First-principles data

Q: What does SevenNet-l3i5 (machine-learned potential) give for SrCaCuGa [R3m]?
A: The Hill-averaged shear modulus GH is 9.86 GPa, the Hill-averaged Young's modulus is 26.24 GPa, the elastic tensor component C11 is 48.51 GPa, the elastic tensor component C12 is 18.46 GPa, the elastic tensor component C13 is 17.13 GPa and the elastic tensor component C33 is 33.71 GPa.

Q: What does DFT (r2SCAN) give for Hf1 Ir1 Mn1 Ru1 [F-43m] (remark: metallic, and in good metals electrons carry most of the heat)?
A: The B/G is 2.37, the vl is 4.82 km/s, the shear sound velocity is 2.50 km/s, the average acoustic velocity is 2.80 km/s, the θD is 334 K and the minimum lattice thermal conductivity is 0.88 W/m-K.

Task: estimate the r2SCAN with HSE06 band edges result for interstitial O (O_{i}) in YAG (Y3Al5O12) [Ia-3d].
Answer: zero-phonon line (ZPL) for hole capture at q = -2 3.46 eV, E_rel (h⁺ capture at q = -2) 1.37 eV, avg. phonon energy (h⁺ capture at q = -2) 52 meV, lower limit on the Huang–Rhys factor for hole capture by a center of charge -2 26.2, classical barrier height Eb for nonradiative h⁺ capture at q = -2 0.79 eV and free-to-bound emission peak (radiative hole capture, initial q = -2) 2.08 eV

Q: What does AMSET without the carriers' screening of phonons (r2SCAN's bands fitted to HSE06's, with spin-orbit coupling) give for galenobismutite (PbBi2S4)?
A: The μn at 900 K from AMSET is 7 cm²/Vs, the AMSET-calculated power factor (PF) at 900 K, maximised over electron concentration is 3.2 μW/(cm K²), the thermoelectric power from AMSET for 10¹⁹ electrons/cm³ at 900 K is -368 μV K⁻¹, the peak n-type ZT at 900 K with an assumed lattice thermal conductivity is 0.25, the electron drift mobility along the second-best axis at T = 900 K from AMSET is 5 cm²/Vs and the electron POP scattering rate at 900 K (undoped crystal) is 329.3 per ps.

Task: estimate the r2SCAN + SOC result for holes in Sr3Co(CN)3 [P63/m] (remark: The undoped crystal's own electrons and holes change the coefficient by 10 μV/K or more up to 10¹⁸ per cm³ at 900 K, and the second set's often at heavier doping and lower temperature too. Those values hang on the gap, and on giving electrons and holes the same relaxation time. r2SCAN usually makes a gap too narrow. HSE06 gives these bands a gap of 1.68 eV).
Answer: maximum PF/τ at 300 K 19 ×10¹⁰ W/(m K² s), maximum PF/τ at 600 K 24 ×10¹⁰ W/(m K² s) and maximum PF/τ at 900 K 24 ×10¹⁰ W/(m K² s)

Q: What does r2SCAN+rVV10 give for Ce1 Cs1 Po2 [R-3m]?
A: The principal EFG component Vzz at the Cs site is -7.38 ×10²¹ V/m², the EFG asymmetry parameter η at the Cs site is 0.00, the magnitude of the Cs quadrupole coupling constant is 0.612 MHz, the frequency of the uppermost Cs NQR line is 0.131 MHz, the principal EFG component Vzz at the Po site is 0.55 ×10²¹ V/m² and the EFG asymmetry parameter η at the Po site is 0.12.

Q: What does AM05 give for zircon-type HoVO4?
A: The incompressibility is 138 GPa.
When HoVO4 (I41/amd) is measured, the bulk modulus is 143 GPa (powder, high-pressure X-ray diffraction in argon).

Q: What does DFT (r2SCAN) give for Fe3In5O12 [P-6m2]?
A: The heat of formation is -1.74 eV/atom.